Calculated properties

## triclinic CaGd₁₅Ti₁₅SiO₄₈ (P1, No. 1)
r2SCAN+U results
G: 76 GPa
elastic modulus: 200 GPa

## orthorhombic perovskite CaIrO₃
DFT-r2SCAN results
G: 71.5 GPa
elastic modulus: 191 GPa
Poisson's ratio: 0.34
density: 8.15 g/cc
bulk modulus (K): 191 GPa
universal anisotropy factor AU: 0.71
measured: bulk modulus = 198 GPa (single crystal, single-crystal compression to 8 GPa)

## hexagonal BaAgP (P6₃/mmc, No. 194)
DFT-r2SCAN results
G: 36 GPa
elastic modulus: 88 GPa

## tetragonal Sc₃ZrAl₂ (P4/mmm, No. 123)
DFT-r2SCAN results
G: 46.3 GPa
elastic modulus: 116 GPa
Poisson's ratio: 0.26
density: 3.72 g/cc
bulk modulus (K): 79.7 GPa
universal anisotropy factor AU: 3.9

## NdSb (Fm-3m)
r2SCAN+rVV10 results
G: 37.6 GPa
elastic modulus: 93.7 GPa
Poisson's ratio: 0.25
density: 6.84 g/cc
bulk modulus (K): 61.7 GPa
universal anisotropy factor AU: 1.5

## Y3Pt4Si4 (Immm)
DFT-r2SCAN results
G: 41.1 GPa
elastic modulus: 112 GPa
Poisson's ratio: 0.36
density: 9.43 g/cc
bulk modulus (K): 126 GPa
universal anisotropy factor AU: 1.4

## TiV2PtN (P4/mmm)
DFT-r2SCAN results
G: 130 GPa
elastic modulus: 325 GPa
Poisson's ratio: 0.25
density: 9.36 g/cc
bulk modulus (K): 218 GPa
universal anisotropy factor AU: 0.12

## monoclinic La₃Os₂O₁₀ (C2/m, No. 12)
DFT-r2SCAN results
G: 57.3 GPa
elastic modulus: 150 GPa
Poisson's ratio: 0.31
density: 8.04 g/cc
bulk modulus (K): 126 GPa
universal anisotropy factor AU: 0.87